Calculated properties

Within r²SCAN+rVV10, Sr2AlGeAs [P2_1/m] is found to have an E_above_hull of 81 meV/atom, a cohesive energy (E_coh) of 3.80 eV atom⁻¹ and a density ρ of 3.96 g/cm^3.
MnCrSb2O8 [Cmmm] was studied in HSE06, where its theoretical bandgap energy equals 2.85 eV.
Within r2SCAN, HfPdPtIn [F-43m] is found to have a theoretical bandgap energy of 0.00 eV.
TaNb2Si2 [P4/mbm] was studied in PBEsol, where its ρab (phonon-limited, 300 K) equals 38.36 micro-ohm cm, its phonon resistivity ρph parallel to c at T = 300 K equals 78.77 micro-ohm cm, its electron-phonon coupling parameter equals 0.734 and its electron MFP at 300 K equals 3.023 nm.
RaMg2(AsO4)2 [R-3] was studied in HSE06, where its theoretical bandgap energy equals 5.68 eV.
Rb4NiSbCl12 [Cmmm] was studied in r²SCAN+U+rVV10, where its effective DOS Nv (T = 300 K) equals 2.4e+20 cm^-3, its ΔE to next VB (same spin) equals 0.16 eV and its separation of the valence-band edges of the two spin channels equals 0.27 eV.
When Na2Mn3Cl8 (R-3m) is measured, the volume is 24.19 Å³/atom (diffraction). Na2Mn3Cl8 [R-3m] (all spins aligned parallel) was studied in optB86b-vdW+U, where its mean atomic volume equals 23.9 Å³ per atom.
LaMnFeC2 [I-4m2] was studied in r2SCAN, where its La-5d N(EF) per eV per La atom equals 0.40, its La-4f N(EF) per eV per La atom equals 0.096, its Mn-3d N(EF) per eV per Mn atom equals 0.51, its Fe-3d N(EF) per eV per Fe atom equals 0.57 and its C-2p N(EF) per eV per C atom equals 0.12.
CoSeO3·H2O [P21/c] was studied in r²SCAN+U+rVV10, where its rigidity modulus equals 21.4 GPa, its Young's modulus (Y) equals 53.1 GPa, its ν equals 0.24, its density ρ equals 3.92 g/cm^3, its bulk modulus B equals 27.1 GPa and its universal anisotropy equals 1.8.
Within PBEsol, BaCa3Te4 [Cmmm] is found to have an aggregate shear-wave velocity VS of 2.182 km/s and a θD from the mean sound velocity of 222.9 K.
Within Stillinger-Weber (force field), Zn3HgS3Se [Amm2] is found to have a mean atomic volume of 21.9 Å³ per atom.
Within r²SCAN+rVV10, ZnInAlTe2Se2 [P1] (300 K) is found to have a force from third-order IFCs as % of that from second-order IFCs at classical thermal displacements of 19, a percent of heat-carrying phonon scattering due to four-phonon processes of 8 and a 100 × κC/(κP + κC) of 1.
Within r²SCAN+rVV10, NbAu2 (10-11)/ZnSb2O6 (100) (remark: this method failed a lab check: work of separation) is found to have a W_sep of 2.75 J/m2.
Ba4RhTi3O12 [P3m1] was studied in r2SCAN, where its single-crystal elastic constant C11 equals 246 GPa, its single-crystal elastic constant C12 equals 87.8 GPa, its single-crystal elastic constant C13 equals 68.1 GPa, its single-crystal elastic constant C33 equals 258 GPa, its single-crystal elastic constant C44 equals 59.1 GPa and its single-crystal elastic constant C14 equals -3.1 GPa.
Within PBEsol, Na9NTe3 [Pm-3m] is found to have a Hill shear modulus of 14.46 GPa, an aggregate Young's modulus Y (VRH) of 36.28 GPa, an elastic stiffness constant C11 of 40.68 GPa, an elastic stiffness constant C12 of 16.62 GPa and an elastic stiffness constant C44 of 16.34 GPa.
BaMg3Sn2 [C2/m] was studied in HSE06 with spin–orbit coupling, where its intrinsic carrier concentration at 300 K equals 3.2e+20 cm^-3, its intrinsic carrier concentration at 600 K equals 3.8e+20 cm^-3 and its intrinsic carrier concentration at 900 K equals 4.8e+20 cm^-3.
Within HSE06, the F_O defect in a-SiO2 (averaged over sites) (remark: this method missed its lab check; a learned potential made the glass; HSE06 spreads holes too much in silica) is found to have a vertical transition level (0 → +1) relative to the valence band maximum of 1.74 eV, an energy separation from the vertical 0 → +1 level up to the conduction band edge of 5.75 eV, a vertical transition level (0 → -1) relative to the valence band maximum of 7.40 eV, an energy separation from the vertical 0 → -1 level up to the conduction band edge of 0.10 eV, a vertical transition level (-1 → 0) relative to the valence band maximum of 2.59 eV and an energy separation from the vertical -1 → 0 level up to the conduction band edge of 4.91 eV.
Within r2SCAN, ScSnF5 [Immm] is found to have an E_above_hull of 91 meV/atom, a cohesive energy (E_coh) of 5.04 eV atom⁻¹, a density ρ of 3.55 g/cm^3 and a DFT+SOC formation energy of -3.366 eV atom⁻¹.
Cs4CaGe3Br12 [Im-3m] was studied in HSE06, where its theoretical electronic band gap Eg with SOC included equals 2.01 eV.
Within r²SCAN+rVV10, Fr2MoO2S2 [C2/c] is found to have a closest Mo–O contact distance of 1.75 Å, a closest Mo–S contact distance of 2.22 Å and a closest Fr–O contact distance of 3.07 Å.
Within r2SCAN, BaSr2RhIn [P4/mmm] is found to have a plasma energy of 3.00 eV, a square root of the mean-square Fermi velocity of 4.48 ×10⁵ m/s, a ρ0λ product of 26.3 ×10⁻¹⁶ Ω m², a smallest intraband plasma frequency of 2.51 eV, a max. plasma freq. of 3.81 eV and a figure of merit ρλ along the optimal transport axis of 16.6 ×10⁻¹⁶ Ω m².
Within r2SCAN, a (110)-oriented MgScAu2 surface [Fm-3m] (d_slab = 9.3 Å) is found to have a theoretical bandgap energy of 0.00 eV.
A (001) thin film of Pd4Ni (approximately 9 Å thick, {100} in cubic notation, with gold replacing the outermost palladium) was studied in PBEsol+DMFT, where its long-time d-shell moment in the paramagnet (maximum over sites) equals 0.781 Bohr magnetons and its maximum instantaneous local moment of a d shell equals 1.045 Bohr magnetons.
a (001)-oriented BaIr4In6 surface [I-42m] (d_slab = 9.9 Å) was studied in r²SCAN+SOC (remark: doubtful: it includes the strain energy of another functional's geometry), where its surface energy γ equals 1.26 J/m2.
Within the bands' velocities (r²SCAN, with PBEsol's spin-orbit correction), Os7B3 [P63mc] is found to have a Drude plasma energy at the r2SCAN level, with any correction for the spin-orbit interaction of 2.68 eV.
Within r2SCAN, Fr3CsAt4 [Im-3m] is found to have an average ε∞ of 3.476, a static refractive index n(0) averaged over directions of 1.864 and a refractive index difference ne − no of 0.000.
Within r2SCAN, Mn2Co2NiPtGa2 [P-4m2] is found to have a theoretical bandgap energy of 0.00 eV.
Y2InTe4 [Fd-3m] was studied in r²SCAN+rVV10 (remark: metallic, and in good metals electrons carry most of the heat), where its K/μ equals 3.78, its compressional wave velocity equals 3.12 km/s, its vt equals 1.38 km/s, its Debye-averaged speed of sound equals 1.56 km/s, its characteristic Debye temperature Θ equals 140 K and its κ_min equals 0.30 W/m-K.
Mg4HgS5 [R3m] was studied in r2SCAN, where its formation energy per atom equals -1.35 eV atom⁻¹.
Within r²SCAN+rVV10, Fm-3m CdO(100) on F-43m GaAs(110) is found to have a W_sep of 0.707 J/m2 and a minimum atom–atom distance between film and substrate of 1.86 Å.
Y5Ag [C2/m] was studied in r2SCAN, where its Y-4d N(EF) per eV per Y atom equals 0.94 and its Ag-4d N(EF) per eV per Ag atom equals 0.086.
Within r²SCAN+rVV10, 1T-NbS2 is found to have a S NQCC (absolute value) of 2.34 MHz and a highest NQR transition frequency for S of 1.17 MHz.